r²SCAN run on PtTi6Sb2 (space group P-62m) finished: plasma frequency = 2.95 eV, rms Fermi velocity = 2.78 ×10⁵ m/s, resistivity times mean free path = 16.3 ×10⁻¹⁶ Ω m², lowest plasma frequency = 1.51 eV, highest plasma frequency = 4.64 eV, resistivity times mean free path along best axis = 6.70 ×10⁻¹⁶ Ω m²
r²SCAN run on Zr3SiC (space group Cmcm) (remark: metallic, and in good metals electrons carry most of the heat) finished: electronic thermal conductivity by Wiedemann Franz at 300 K = 23 W/(m K), bulk over shear modulus = 1.60, longitudinal sound speed = 6.88 km/s, transverse sound speed = 4.01 km/s, mean sound speed = 4.45 km/s, Debye temperature = 513 K, minimum lattice thermal conductivity = 1.2 W/(m K)
r2SCAN+rVV10 run on melt-quenched amorphous Ge32Sb15Te25Se28 (remark: a learned potential made the glass; this method failed its lab check; its conductivities tend to be low) finished: Allen-Feldman thermal conductivity (100 K) = 0.151 W/(m K), Allen-Feldman thermal conductivity (150 K) = 0.158 W/(m K), Allen-Feldman thermal conductivity (200 K) = 0.161 W/(m K), Allen-Feldman thermal conductivity (250 K) = 0.163 W/(m K), Allen-Feldman thermal conductivity (400 K) = 0.164 W/(m K), Allen-Feldman thermal conductivity (500 K) = 0.165 W/(m K)
r2SCAN + spin-orbit coupling run on ordered Sc2Se2.5S0.5 (space group C2/m), electron transport (remark: The undoped crystal's own electrons and holes change the coefficient by 10 μV/K or more up to 10²⁰ per cm³ at 300 K, up to 10²⁰ at 600 K and up to 10²⁰ at 900 K, and the second set's often at heavier doping and lower temperature too. Those values hang on the overlap, and on giving electrons and holes the same relaxation time. r2SCAN can close a real gap. HSE06 gives these bands a gap of 0.40 eV) finished: highest power factor over relaxation time (300 K) = 3.5 ×10¹⁰ W/(m K² s), highest power factor over relaxation time (600 K) = 7.2 ×10¹⁰ W/(m K² s), highest power factor over relaxation time (900 K) = 10 ×10¹⁰ W/(m K² s)
r²SCAN run on RhNiNb2 (space group P4/mmm) finished: electrons per atom (filled shells, Nb 4d) = 4.3, band centre from the Fermi level (filled shells, Nb 4d) = -2.45 eV, electrons per atom (filled shells, Ni 3d) = 8.7, band centre from the Fermi level (filled shells, Ni 3d) = -2.00 eV, electrons per atom (filled shells, Rh 4d) = 8.2, band centre from the Fermi level (filled shells, Rh 4d) = -3.19 eV
HSE06 + spin-orbit coupling run on NiLa4O8 (space group Cmmm), electron transport finished: Seebeck coefficient at 300 K (doping 1e+18 per cm³) = -662 μV/K, Seebeck coefficient at 300 K (doping 1e+19 per cm³) = -464 μV/K, Seebeck coefficient at 300 K (doping 1e+20 per cm³) = -272 μV/K, Seebeck coefficient at 300 K (doping 1e+21 per cm³) = -102 μV/K
r²SCAN run on CuAgSb2S4 (space group P21/m) finished: density = 5.02 g/cm³, energy above competing phases = 17 meV/atom, cohesive energy = 3.24 eV/atom
r²SCAN run on Pd12CrV3 (space group P4/mmm) finished: log moment slope with log volume = 1.05, hydrostatic bulk modulus = 176 GPa
r²SCAN run on Pd6MnAs (space group P4/mmm) finished: mean interband ε2 from 800 to 2500 nm = 48
r²SCAN run on PdCo5 (space group C2/m) finished: elastic constant (C46) = 1.9 GPa
r2SCAN+rVV10 run on Ag2CuPTe4 (space group I-4), at 300 K finished: frequency below which heat is carried (50%) = 27 cm-1, frequency below which heat is carried (90%) = 90 cm-1
HSE run on 4H-SiC, nearest-neighbor Ga_Si–Ga_Si pair (remark: shallow levels aren't counted) finished: highest stable charge = 0 e, lowest stable charge = -2 e
r2SCAN+rVV10 run on PaCe3K4S8 (space group R-3m) finished: electrons per atom (filled shells, K 3p) = 6.0, band centre from the Fermi level (filled shells, K 3p) = -15.34 eV, electrons per atom (filled shells, Ce 5d) = 1.8, electrons per atom (filled shells, Ce 4f) = 1.2, band centre from the Fermi level (filled shells, Ce 4f) = -0.98 eV, electrons per atom (filled shells, Pa 6d) = 2.3
HSEsol run on CoSc2Mg (space group P4/mmm) finished: net magnetic moment = 0.27 μB/atom
r²SCAN run on Rh2CrSc (space group P4/mmm) finished: states at the Fermi level = 0.65 per eV per atom
r2SCAN+rVV10 run on Sr2ZnAs2 (space group Ibam) finished: shear modulus = 28.8 GPa, Young's modulus = 72.8 GPa, Poisson ratio = 0.26, density = 4.88 g/cm³, hydrostatic bulk modulus = 50.8 GPa, universal anisotropy index = 0.11
r²SCAN run on Gd2SrO4 (space group Pnma) finished: distance to the next valence band of its spin = 0.00 eV
RPBE, Reuss's bound, as under hydrostatic pressure run on malayaite (SnCaSiO5) finished: bulk modulus = 94 GPa
r²SCAN run on bixbyite In2O3 (space group Ia-3), B_i finished: volume that one added B atom takes up = 27.2 Å³, change of the cell's net moment with one B atom added = 0.00 μB
r²SCAN run on MnAgOTe (space group P4/nmm) finished: interband ε2 (3 eV) = 7.8, interband ε2 (5 eV) = 6.5
a dielectric-dependent hybrid + spin-orbit coupling run on β-Al0.75In0.5Ga0.75O3/β-(In0.25Ga0.75)2O3 heterojunction on a (001) β-Al0.75In0.5Ga0.75O3 substrate finished: electron barrier from the first layer into the second = -0.361 eV, theoretical first layer's gap = 4.942 eV, theoretical second layer's gap = 4.558 eV
PBEsol+DMFT run on Nb4Mo3Ir (space group Pmmm) finished: largest lasting moment of a d shell in the paramagnet = 0.095 μB, largest instantaneous moment of a d shell = 1.732 μB, mass enhancement of the quasiparticles = 1.086
SCAN run on full-Heusler AlCo2Fe finished: density of states within about 0.4 eV of the Fermi level = 0.317 states/eV per atom, spin polarisation near the Fermi level = 26.37 %, largest spin moment on one atom = 2.872 μB; vs experiment: CoFe0.5Al0.5 (Pm-3m): ordered moment 2.68 μB (film, 10 nm, for Fe, 300 K, XMCD sum rules)
r2SCAN+rVV10 run on MnPSe3 (space group R-3), at 600 K finished: frequency below which heat is carried in 100 nm grains (50%) = 44 cm-1, frequency below which heat is carried in 100 nm grains (90%) = 89 cm-1